- AlO4Ta [P2/c, No. 13]: PET-OMAD-S (machine-learned potential) lowest optical phonon at the zone centre (negative if imaginary) 120.2 cm⁻¹, mean linear thermal expansion coefficient at 300 K 4.709 10⁻⁶/K, mean Grüneisen parameter at 300 K 1.019, heat capacity at constant pressure at 300 K 106.74 J/(mol K), entropy at 298.15 K 91.32 J/(mol K); vs lab value: AlO4Ta (C2/m): heat capacity 97.08 J/(mol K) (polycrystal, 273 K, DSC)
- Ni6RhV2 [C2/m, No. 12]: r2SCAN energy above hull 34 meV/atom, cohesive energy 4.94 eV/atom, states at Fermi level 1.00 per eV per atom, unenhanced Sommerfeld coefficient 21.15 mJ/(mol K²), density 9.15 g/cm³
- BaO8Pd4 [R-3m, No. 166], using the BaNi4O8 cell parameters: PBEsol+DMFT electronic heat capacity coefficient γ 32.64 mJ/(mol K²)
- CaF6Ge [R-3, No. 148]: r2SCAN vibrational entropy (50 K) 20.8 J/(mol K), vibrational entropy (100 K) 58.4 J/(mol K), vibrational entropy (200 K) 131.2 J/(mol K), vibrational entropy (298 K) 189.6 J/(mol K), vibrational entropy (600 K) 313.6 J/(mol K), vibrational entropy (1000 K) 412.0 J/(mol K)